Simulation summary

Q: What does DFT-r2SCAN give for Cr2 Ni1 Ru1 [I4/mmm] (remark: With all its spins parallel, the crystal lies 158 meV per spin above this order in r2SCAN, which is far less than in the model. So its spins don't follow the model, and none of these values can be relied on)?
A: The mean field temperature is 1480 K, the Curie Weiss temperature is -1220 K, the magnon bandwidth is 483 meV and the fastest magnon speed is 120 km/s.

Q: What does DFT-r2SCAN give for La2RuCuC [P4/mmm]?
A: The bulk modulus is 96 GPa.

Q: What does r2SCAN+U give for Ba1 Ca1 Fe4 O7 [Cc]?
A: The magnetic moment is 0.00 μB per atom.

Q: What does r2SCAN+rVV10 give for AlTe [P-3m1]?
A: The distance to the next valence band is 1.27 eV.

Q: What does DFT-r2SCAN give for the neutral vanadium vacancy (next to 13 V and 1 Zn) in V8 Zn1 [I4/mmm] (27-atom cell)?
A: The density of states within about 0.4 eV of the Fermi level is 1.183 states/eV per atom.

Task: estimate the DFT-r2SCAN result for Ge2 Rh1 Y1 [Immm].
Answer: superconducting temperature at other mu star (0.10) 0.14 K and superconducting temperature at other mu star (0.16) 0.00 K

Q: What does r2SCAN+rVV10 give for S12 Ta7 [C2/m]?
A: The barrier to sliding is 2.21 meV/Å² and the barrier to sliding, at the harder gap if there are two is 2.21 meV/Å².

Task: estimate the r2SCAN+rVV10 result for Al1 Mg1 Sb1 [P4/nmm].
Answer: magnetic moment 0.00 μB per atom

Task: estimate the r2SCAN+rVV10 result for BiGaSe3 [Ama2].
Answer: volume 28.9 Å³ per atom

Task: estimate the DFT-r2SCAN result for SrY4S6 [Cmcm].
Answer: permittivity at 633 nm (ε1) -0.45 and permittivity at 633 nm (ε2) 4.7

Task: estimate the DFT-r2SCAN result for Al13 Fe3 [R3c].
Answer: elastic constant (C11) 239 GPa, elastic constant (C12) 69.3 GPa, elastic constant (C13) 77.1 GPa, elastic constant (C33) 214 GPa, elastic constant (C44) 64.2 GPa and elastic constant (C14) 8.1 GPa

Task: estimate the DFT-r2SCAN result for Hf2 Zn3 [Cmcm].
Answer: nearest neighbours (Zn–Zn) 2.42 Å and nearest neighbours (Hf–Zn) 2.86 Å

Task: estimate the HSE06+D3(BJ) result for a sheet of BaRh2F12 [P-1] (2 layers).
Answer: magnetic moment 0.27 μB per atom

Task: estimate the DFT-PBEsol result for La2 Mg1 O4 [Imma].
Answer: volume 15.5 Å³ per atom

Q: What does r2SCAN+rVV10 give for Fm-3m Pd(111) on P63/mmc C(0001)?
A: The work of separation is 0.62 J/m², the shortest distance across is 2.96 Å and the contact potential is 1.00 eV.

Q: What does r2SCAN+rVV10 with HSE06 band edges give for the H vacancy in C₁₁H₁₀O₃ [P2₁] (site 2a at 0.08 0.06 0.48, in equilibrium with the phases into which the crystal would decompose) (remark: further charges may be stable)?
A: The formation energy with Fermi level at valence band top (charge 0) is 1.79 eV and the formation energy with Fermi level at valence band top (charge -1) is 4.78 eV.

Task: estimate the DFT-r2SCAN result for Al3 Rh2 Ru1 [P3̄m1].
Answer: density 8.156 g/cm³, mean distance to the nearest neighbour 2.572 Å, lattice constant a 4.208 Å, lattice constant c 5.149 Å and mean distance from the Rh site to its 8 nearest neighbours 2.578 Å

Task: estimate the DFT-HSE06 result for Ag1 Ba2 Cu1 F2 Te2 [P4̄m2].
Answer: calculated least direct gap 2.38 eV, calculated band gap with spin-orbit coupling 2.15 eV and calculated least direct gap with spin-orbit coupling 2.15 eV

Task: estimate the DFT-r2SCAN result for Al1 Mo1 V14 [Cmmm].
Answer: volume 13.7 Å³ per atom

Task: estimate the DFT-r2SCAN result for Ag5 Al1 Zn4 [P4/mmm].
Answer: field gradient Vzz (Al) -0.45 ×10²¹ V/m², field gradient's asymmetry (Al) 0.00, quadrupole coupling size (Al) 1.60 MHz and highest NQR line (Al) 0.481 MHz

Task: estimate the DFT-r2SCAN result for Hf10 Si7 [P3̄1m].
Answer: bulk modulus 147 GPa

Task: estimate the DFT-r2SCAN result for a dilute O solute on C's site in B13C2 [R-3m].
Answer: heat of solution at saturation 1.49 eV and change of volume -0.2 Å³ per solute atom

Q: What does DFT-r2SCAN give for the amorphous hafnium oxide–crystalline Sc₃Hf interface, with 7 O/nm² at the interface (remark: a learned potential made the glass; this method failed its lab check)?
A: The effective work function is 3.427 eV.

Task: estimate the DFT (LDA) result for Al1 H6 Ti1 [R3̄] (remark: doubtful: it includes the strain energy of another functional's geometry).
Answer: formation energy -0.05 eV per atom

Q: What does DFT-r2SCAN give for Bi2 O2 Te1 [I4/mmm] (+2% uniaxial strain along [001])?
A: The lowest optical phonon at the zone centre (negative if imaginary) is 19.71 cm⁻¹.

Q: What does r2SCAN+SOC give for Be1 Br4 K1 Tl1 [P2₁/m]?
A: The valence spin splitting is 0.00 meV, the valence spin splitting coefficient α is 0.00 eV Å, the conduction spin splitting is 0.00 meV and the conduction spin splitting coefficient α is 0.00 eV Å.

Q: What does DFT-r2SCAN give for Al5 La1 Ni1 Pt1 [Imm2]?
A: The shear modulus is 62.5 GPa, the Young's modulus is 156 GPa, the Poisson ratio is 0.25, the density is 6.13 g/cm³, the hydrostatic bulk modulus is 104 GPa and the universal anisotropy index is 0.21.

As measured, SiO2 (P42/mnm) has an optical gap of 8.75 eV (single crystal, 290 K, optical absorption threshold) and a density of 4.28 g/cm³ (stishovite, ambient conditions).
Task: estimate the DFT-HSE06 result for stishovite (SiO₂) [P4₂/mnm].
Answer: calculated least direct gap 7.77 eV and density 4.29 g/cm³

Task: estimate the DFT-r2SCAN result for Au4 Pd3 Zr2 [C2/m].
Answer: volume 17.1 Å³ per atom

Task: estimate the DFT-r2SCAN result for Al1 Co4 Fe3 [P4/mmm].
Answer: colour CIELAB (L*) 80, colour CIELAB (a*) 0.00, colour CIELAB (b*) 2 and colour CIELAB (C*) 2

Q: What does DFT-r2SCAN give for Ga2 La1 Sr1 [P2₁/m]?
A: The mean Bader charge (Sr) is 1.30 e, the mean Bader charge (La) is 1.28 e and the mean Bader charge (Ga) is -1.29 e.

Task: estimate the r2SCAN and r2SCAN+rVV10 result for Br2 O2 Pb3 [Pnma].
Answer: highest polar longitudinal frequency 496 cm-1